Calculations on orthorhombic FeNbTe2 in Pmna, #53 with r2SCAN + SOC yield a magnetic anisotropy energy of 0.14 meV per magnetic atom, a magnetic hardness parameter of 2.14, a bound on the energy product of 13 kJ/m³ and a spin magnetisation of 0.26 T.

With r2SCAN+rVV10, we obtain for orthorhombic Hf2GaTe in Cmcm, #63 a mean Bader basin volume (Hf) of 16.8 Å³, a mean Bader basin volume (Ga) of 19.2 Å³ and a mean Bader basin volume (Te) of 33.3 Å³.

With r2SCAN+rVV10 shifted to the HSE06 gap, we obtain for Cd3ZnBr8 in R-3m an onset of direct absorption at 1 per μm of 4.36 eV, a theoretical onset above band gap of 0.26 eV, an onset of direct absorption at 10 per μm of 5.01 eV, a direct absorption at 589 nm of 0.00 per μm and an efficiency of an ideal solar cell 0.5 μm thick by direct absorption of 0.0 %.

With DFT-r2SCAN, we obtain for orthorhombic Y3ZnN in Cmcm, #63 an elastic constant (C44) of 40.1 GPa, an elastic constant (C55) of 54.7 GPa and an elastic constant (C66) of 46.8 GPa.

Calculations on the (010) surface of monoclinic Cd6BeNiCr16S32 in Cm, #8 with DFT-r2SCAN yield a work function of 4.81 eV.

Calculations on tetragonal Ga3NP2 in I-4m2, #119 (-1% uniaxial strain along [001]) with LDA (VWN) yield a theoretical band gap of 0.26 eV.

Calculations on V(PO4)F in C2/c (at 300 K) with r2SCAN+U yield a frequency below which heat is carried (50%) of 84 cm-1 and a frequency below which heat is carried (90%) of 289 cm-1.

With DFT-r2SCAN, we obtain for orthorhombic Nd2ZrSe5 in Pnma, #62 a mean Bader basin volume (Nd) of 19.4 Å³, a mean Bader basin volume (Zr) of 13.6 Å³ and a mean Bader basin volume (Se) of 29.0 Å³.

With DFT-HSE06, we obtain for monoclinic CaYAlGeO6 in Pc, #7 a theoretical least direct gap of 6.47 eV, a density of 5.26 g/cm³ and an energy above competing phases of 65 meV/atom.

With r2SCAN with HSE06 band edges, we obtain for N_Sb in tetragonal Zr2Pt2GaSb in I-42d, #122 a transition level above valence band (0/-1) of 0.78 eV, a transition level below conduction band (0/-1) of 0.62 eV, a transition level above valence band (-1/-2) of 1.09 eV, a transition level below conduction band (-1/-2) of 0.31 eV, a transition level above valence band (-2/-3) of 1.17 eV and a transition level below conduction band (-2/-3) of 0.23 eV.

With r2SCAN+rVV10, we obtain for cubic Na2Te in Fm-3m, #225 an isochoric specific heat at 298 K of 0.417 J/(g K).

Calculations on trigonal CsLiNpCl6 in P-31c, #163 with r2SCAN+U yield a mean Bader charge (Cs) of 0.91 e, a mean Bader charge (Li) of 0.92 e, a mean Bader charge (Np) of 2.37 e and a mean Bader charge (Cl) of -0.70 e.

With r2SCAN+rVV10, we obtain for tetragonal CaSnSe2 in P4/nmm, #129 a hole mass (in the ab plane) of 0.070 m_e and a hole mass (along c) of 3.3 m_e.

Calculations on triclinic K2CoSi4O10 in P-1, #2 with r2SCAN+U yield an electrons per atom (filled shells, O 2p) of 5.2 and a band centre from the valence band top (filled shells, O 2p) of -4.13 eV.

Calculations on orthorhombic V2RhIr5 in Amm2, #38 with DFT-r2SCAN yield a resistivity times mean free path along worst axis of 14.6 ×10⁻¹⁶ Ω m².

Calculations on Cd3BeTe4 in P-43m with DFT-HSE06 yield a theoretical band gap of 2.09 eV.

With r2SCAN+rVV10, we obtain for Sr(ClO4)2·4H2O in P-1 an energy above hull of 33 meV/atom, a cohesive energy of 3.44 eV/atom and a density of 2.48 g/cm³.

With r2SCAN+U and HSE06, we obtain for trigonal Al4V2O9 in P-3c1, #165 an electronic permittivity of 3.73, a refractive index of 1.93, a birefringence of 0.047, a reflectance below the gap of 0.101, an electronic polarisability of 15.5 Å³ per formula unit and a highest polar longitudinal frequency of 847 cm-1.

Calculations on B1 CaTe (at 600 K) with r2SCAN+rVV10 yield a cubic forces at classical thermal displacements percent of harmonic of 26, a four phonon percent of heat carrying phonons scattering of 22 and a tunnelling percent of conductivity of 1.

With DFT-r2SCAN, we obtain for monoclinic La2ZnIrO6 in P21/c, #14 a field gradient Vzz (La) of -9.72 ×10²¹ V/m², a field gradient's asymmetry (La) of 0.57, a quadrupole coupling size (La) of 48.4 MHz, a highest NQR line (La) of 10.0 MHz, a field gradient Vzz (Zn) of 2.02 ×10²¹ V/m² and a field gradient's asymmetry (Zn) of 0.54.

With DFT-PBEsol, we obtain for orthorhombic MgTi in Cmme, #67 a formation energy of 0.04 eV/atom.

Calculations on monoclinic Ti4W2C3P3 in C2/c, #15 with DFT-r2SCAN yield a reflectance (450 nm) of 48 %, a reflectance (550 nm) of 50 %, a reflectance (633 nm) of 52 % and a reflectance (650 nm) of 52 %.

With DFT-r2SCAN, we obtain for orthorhombic CeNiScSe3 in Cmcm, #63 a mean Bader charge (Ce) of 1.72 e, a mean Bader charge (Ni) of 0.10 e, a mean Bader charge (Sc) of 1.73 e and a mean Bader charge (Se) of -1.18 e.

Measurements on CoNb2O6 (Pbcn) find a volume of 11.32 Å³/atom (diffraction). Calculations on CoNb2O6 in Pbcn with r2SCAN+U yield a volume of 11.4 Å³/atom.